Computed values

[r2SCAN+U] AlCrCl6 (R3): calculated band gap = 2.90 eV
[r2SCAN] SnCoMn2 (F-43m): density = 8.13 g/cm³, cohesive energy = 3.63 eV/atom, states at Fermi level = 0.40 per eV per atom
[HSE06] cubic InKRb2F6: calculated least direct gap = 7.68 eV, density = 3.74 g/cm³, energy above competing phases = 17 meV/atom
[r2SCAN] CsAgF4 (I-4m2): calculated band gap = 2.57 eV
[r2SCAN+rVV10] rock-salt KBr (Fm-3m): bulk modulus = 18 GPa; vs lab value: bulk modulus 14.64 GPa (rocksalt, 298 K, isothermal, from compiled elastic constants)
[r2SCAN+rVV10] KCrF3 (I4/mcm): largest atomic moment = 3.08 μB, magnetisation = 0.00 T, lead of parallel spins over the best other order = -5 meV per magnetic atom; vs lab value: KCrF3 (C2/m): ordered moment 3.34 μB (for Cr, at 10 K, by neutron diffraction, on a polycrystal)
[r2SCAN] PdNa2C2 (P-3m1): density = 3.27 g/cm³, energy above competing phases = 20 meV/atom, cohesive energy = 4.33 eV/atom
[PBEsol] Sr5PdCd4 (P4/m): volume = 29.8 Å³/atom
[r2SCAN] Ga2AuAgTe4 (I-4): energy of formation = -0.30 eV/atom
[r2SCAN] Ga3Y (Pm-3m): bulk modulus = 75 GPa
[r2SCAN] LiBF4 (Cmcm): energy of formation = -3.17 eV/atom; vs lab value: LiBF4 (P3121): formation enthalpy -1838.4 kJ/mol, or -3.1756 eV/atom (298 K)
[PBE] L11 CuPt (R-3m), biaxial ε∥ = +3%, (0001) plane: lowest optical phonon at the zone centre (negative if imaginary) = 114.7 cm⁻¹